Simulation summary

Experiment gives CuSe (P63/mmc) a volume of 19.31 Å³/atom (diffraction). At the vdW-DF3-opt2 level, CuSe (space group C2/m) shows a volume of 17.6 Å³ per atom.

At the r²SCAN with HSE06 band edges level, N on O's site in BaSr2MgSi2O8 (space group P-3m1) (site 6i at 0.18 0.82 0.68, in the growth that favours it most) shows a formation energy with Fermi level at valence band top (charge 0) of 2.17 eV and a formation energy with Fermi level at valence band top (charge -1) of 4.67 eV.

According to DFT (r2SCAN), PaPt2Al (space group No. 194) has a unscreened plasma energy of free electrons of 3.55 eV, a least unscreened plasma energy over polarisations of 3.30 eV, a sunlight absorbed by an opaque piece of 50 %, a daylight through a 10 nm film of 32 % and a mean interband ε2 from 800 to 2500 nm of 26.

At the DFT (r2SCAN) level, La8Mg (space group I4/mmm) shows a resistivity times mean free path along worst axis of 19.6 ×10⁻¹⁶ Ω m².

According to DFT (PBEsol), zinc replacing copper in Ni3Cu (space group No. 12) (substitution level 1/9) has a substitution energy of -0.50 eV.

At the the RPA on the rivals' mixture (on r²SCAN's orbitals) level, InAlN2 (space group No. 33) shows an energy above the rivals' mixture by the RPA of 17 meV per atom.

At the DFT (r2SCAN) level, Y2Pt6Ga (space group No. 12) shows a permittivity at 633 nm (ε1) of -1.0 and a permittivity at 633 nm (ε2) of 26.

At the DFT (r2SCAN) level, RuO(PO4) (space group No. 15) shows a bulk modulus of 88 GPa.

At the r²SCAN with HSE06 band edges level, P on Ga's site in CuPt-ordered InGaP2 (space group R3m) shows a transition level above valence band (+2/+1) of 0.55 eV, a transition level below conduction band (+2/+1) of 0.94 eV, a transition level above valence band (+1/0) of 0.85 eV and a transition level below conduction band (+1/0) of 0.64 eV.

According to hybrid DFT (HSE06), K3PbIrO6 (space group R-3c) has a sizes of the largest moments within atomic spheres (Ir) of 0.93 μB and a sizes of the largest moments within atomic spheres (O) of 0.11 μB.

At the r²SCAN+rVV10 level, the 193Ir Mössbauer spectrum of Cs2IrCl6 (space group No. 225) shows an isomer shift against Ir metal (Ir) of -1.15 mm/s.

According to DFT (r2SCAN), ZnPdF4 (space group I-4) has a formation energy of -1.88 eV per atom.